Crystal; Symmetry; System; Theory; Remark; Result; measured
monoclinic Ta2TiSe4; C2/m, #12; -; r²SCAN; -; "energy above hull 34 meV/atom; cohesive energy 5.41 eV/atom; states at Fermi level 0.48 per eV per atom; unenhanced Sommerfeld coefficient 7.98 mJ/(mol K²); density 8.63 g/cm³; formation energy with spin-orbit coupling -1.023 eV/atom"; -
hexagonal Zn3Ni2Zr; P6/mmm, #191; -; PBEsol+DMFT; -; electronic heat capacity coefficient γ 13.524 mJ/(mol K²); -
monoclinic CuVO7Se2; P2_1/c, #14; -; r²SCAN+rVV10; -; "vibrational entropy (50 K) 16 J/(mol K); vibrational entropy (100 K) 58 J/(mol K); vibrational entropy (200 K) 145 J/(mol K); vibrational entropy (298 K) 220 J/(mol K); vibrational entropy (600 K) 381 J/(mol K); vibrational entropy (1000 K) 514 J/(mol K)"; -
rhombohedral NiCr3S6O24; R3, #146; -; r²SCAN+U; -; "vibrational entropy (50 K) 34 J/(mol K); vibrational entropy (100 K) 133 J/(mol K); vibrational entropy (200 K) 347 J/(mol K); vibrational entropy (298 K) 537 J/(mol K); vibrational entropy (600 K) 983 J/(mol K); vibrational entropy (1000 K) 1370 J/(mol K)"; -
TiPdNi2Ge2; P4mm; -; PBEsol+DMFT; -; electronic heat capacity coefficient γ 21.108 mJ/(mol K²); -
tetragonal Pd2LaB2C; I4/mmm, #139; -; r²SCAN, harmonic; -; "ratio of the lowest phonon gap's upper edge to its lower (1 if there is no gap) by r2SCAN 1.26; zero-point energy by r2SCAN 61.3 meV per atom; vibrational entropy at 298 K by r2SCAN 149.4 J/(mol K)"; -
hexagonal TiU3Sb5; P6_3/mcm, #193; -; r²SCAN+rVV10; -; "energy above hull 0.0 meV/atom; cohesive energy 4.78 eV/atom; states at Fermi level 0.66 per eV per atom; unenhanced Sommerfeld coefficient 13.95 mJ/(mol K²); density 10.04 g/cm³; formation energy with spin-orbit coupling -0.672 eV/atom"; -
orthorhombic Fe2CuS3; Pnma, #62; -; PBEsol+DMFT; -; electronic heat capacity coefficient γ 19.680 mJ/(mol K²); -
tetragonal IrMnKAs2; I-4m2, #119; -; r²SCAN; -; "energy above hull 88 meV/atom; cohesive energy 3.91 eV/atom; states at Fermi level 0.30 per eV per atom; unenhanced Sommerfeld coefficient 3.50 mJ/(mol K²); density 6.76 g/cm³; formation energy with spin-orbit coupling -0.518 eV/atom"; -
D022 Al3Ti; -; -; r²SCAN; -; "vibrational entropy (50 K) 2.0 J/(mol K); vibrational entropy (100 K) 15.2 J/(mol K); vibrational entropy (200 K) 54.0 J/(mol K); vibrational entropy (298 K) 86.4 J/(mol K); vibrational entropy (600 K) 151.2 J/(mol K); vibrational entropy (1000 K) 200.8 J/(mol K)"; standard entropy = 92.4 J/(mol K) (powder, 298.15 K, adiabatic calorimetry)
amorphous Ge47Ag17Te31Se5; -; -; r²SCAN+rVV10; a learned potential made the glass; "vibrational entropy at 300 K 5.30 k_B per atom; zero-point energy 22.3 meV/atom"; -
orthorhombic Zr2ZnCaN4; Cmcm, #63; -; r²SCAN; -; "vibrational entropy (50 K) 11.2 J/(mol K); vibrational entropy (100 K) 41.6 J/(mol K); vibrational entropy (200 K) 109.6 J/(mol K); vibrational entropy (298 K) 166.4 J/(mol K); vibrational entropy (600 K) 288.8 J/(mol K); vibrational entropy (1000 K) 386.4 J/(mol K)"; -
tetragonal PdRu; P4/nmm, #129; -; r²SCAN; -; "energy above hull 79 meV/atom; cohesive energy 5.12 eV/atom; states at Fermi level 1.00 per eV per atom; unenhanced Sommerfeld coefficient 4.72 mJ/(mol K²); density 12.1 g/cm³"; -
hexagonal ordered Hf0.5Zr0.5N; P6_3/mmc, #194; -; r²SCAN; -; "vibrational entropy (50 K) 1.8 J/(mol K); vibrational entropy (100 K) 8.8 J/(mol K); vibrational entropy (200 K) 24.4 J/(mol K); vibrational entropy (298 K) 38.0 J/(mol K); vibrational entropy (600 K) 68.2 J/(mol K); vibrational entropy (1000 K) 92.4 J/(mol K)"; -
tetragonal NiLaSb2; P4/nmm, #129; -; PBEsol+DMFT; -; electronic heat capacity coefficient γ 7.088 mJ/(mol K²); -
monoclinic ThAsO4F; C2/m, #12; -; r²SCAN; -; "isochoric heat capacity (50 K) 29.4 J/(mol K); isochoric heat capacity (100 K) 67.2 J/(mol K); isochoric heat capacity (200 K) 112.0 J/(mol K); isochoric heat capacity (298 K) 134.4 J/(mol K); isochoric heat capacity (600 K) 160.3 J/(mol K); isochoric heat capacity (1000 K) 168.7 J/(mol K)"; -
tetragonal Mg12Nd; I4/mmm, #139; -; r²SCAN; -; "energy above hull 0.0 meV/atom; states at Fermi level 0.36 per eV per atom; unenhanced Sommerfeld coefficient 10.9 mJ/(mol K²); density 2.33 g/cm³"; -
cubic AlV6Ge; Pm-3, #200; -; r²SCAN+DMFT at 600 K with a fixed double counting; -; "magnetic ions' share of the states at the poorer edge of the gap by DMFT, taken as 0 if there is no gap or a wide band sets it 0.00 %; electronic heat capacity coefficient by DMFT 53.44 mJ/(mol K²)"; -
MgCu14Si; Amm2; -; r²SCAN; -; "energy above hull 61 meV/atom; cohesive energy 3.80 eV/atom; states at Fermi level 0.31 per eV per atom; unenhanced Sommerfeld coefficient 11.8 mJ/(mol K²); density 8.25 g/cm³"; -
Gd2Hf2O7; C2/m; -; r²SCAN; -; "vibrational entropy (50 K) 25 J/(mol K); vibrational entropy (100 K) 79 J/(mol K); vibrational entropy (200 K) 180 J/(mol K); vibrational entropy (298 K) 261 J/(mol K); vibrational entropy (600 K) 429 J/(mol K); vibrational entropy (1000 K) 563 J/(mol K)"; -
monoclinic Zn2Ru2Y2C; C2/m, #12; -; r²SCAN; -; "energy above hull 0.0 meV/atom; cohesive energy 4.90 eV/atom; states at Fermi level 0.51 per eV per atom; unenhanced Sommerfeld coefficient 8.40 mJ/(mol K²); density 7.18 g/cm³"; -
Y4MgPd; F-43m; -; r²SCAN; -; "energy above hull 0.0 meV/atom; cohesive energy 4.08 eV/atom; states at Fermi level 1.03 per eV per atom; unenhanced Sommerfeld coefficient 14.52 mJ/(mol K²); density 4.82 g/cm³"; -
rhombohedral Ag3Ti3S8; R-3m, #166; -; PBEsol+DMFT; -; electronic heat capacity coefficient γ 10.70 mJ/(mol K²); -
tetragonal AlPd4Sr2Ge3; P-4m2, #115; -; r²SCAN; -; "energy above hull 52 meV/atom; cohesive energy 4.26 eV/atom; states at Fermi level 0.52 per eV per atom; unenhanced Sommerfeld coefficient 12.2 mJ/(mol K²); density 7.13 g/cm³"; -
tetragonal Zn5AgIr2Mg2; P4/mbm, #127; -; r²SCAN; -; "energy above hull 90 meV/atom; cohesive energy 3.02 eV/atom; states at Fermi level 0.22 per eV per atom; unenhanced Sommerfeld coefficient 5.1 mJ/(mol K²); density 8.96 g/cm³; formation energy with spin-orbit coupling -0.224 eV/atom"; -
Sr8MgAg2; C2/m; -; r²SCAN; -; "energy above hull 66 meV/atom; cohesive energy 2.04 eV/atom; states at Fermi level 0.83 per eV per atom; unenhanced Sommerfeld coefficient 21.6 mJ/(mol K²); density 3.30 g/cm³"; -
tetragonal InNi4Sr2Sb3; P-4m2, #115; -; r²SCAN; -; "energy above hull 37 meV/atom; cohesive energy 3.77 eV/atom; states at Fermi level 0.57 per eV per atom; unenhanced Sommerfeld coefficient 13.5 mJ/(mol K²); density 7.22 g/cm³; formation energy with spin-orbit coupling -0.540 eV/atom"; -
tetragonal AuFeO4; I4_1md, #109; -; r²SCAN+U; -; "vibrational entropy (50 K) 4.8 J/(mol K); vibrational entropy (100 K) 24.0 J/(mol K); vibrational entropy (200 K) 69.0 J/(mol K); vibrational entropy (298 K) 109.2 J/(mol K); vibrational entropy (600 K) 197.4 J/(mol K); vibrational entropy (1000 K) 270.0 J/(mol K)"; -
tetragonal Fe4Co4Mn; I4/mmm, #139; -; PBEsol+DMFT; -; electronic heat capacity coefficient γ 71.892 mJ/(mol K²); -
Sr3TcO6; P21/c; -; r²SCAN; -; "energy above hull 24 meV/atom; cohesive energy 5.44 eV/atom; states at Fermi level 0.20 per eV per atom; unenhanced Sommerfeld coefficient 4.6 mJ/(mol K²); density 5.20 g/cm³"; -
monoclinic Cr5HgSe8; C2/m, #12; -; r²SCAN; -; "energy above hull 40 meV/atom; cohesive energy 3.45 eV/atom; states at Fermi level 0.29 per eV per atom; unenhanced Sommerfeld coefficient 9.5 mJ/(mol K²); density 6.03 g/cm³; formation energy with spin-orbit coupling -0.725 eV/atom"; -
A15 V3Ge; Pm-3n, #223; under uniaxial strain of +0.5% in the [110] direction; PBEsol+DMFT; -; electronic heat capacity coefficient γ 23.684 mJ/(mol K²); V3Ge (Pm-3n): Sommerfeld coefficient = 32.32 mJ/(mol K²) (by relaxation calorimetry, on a polycrystal)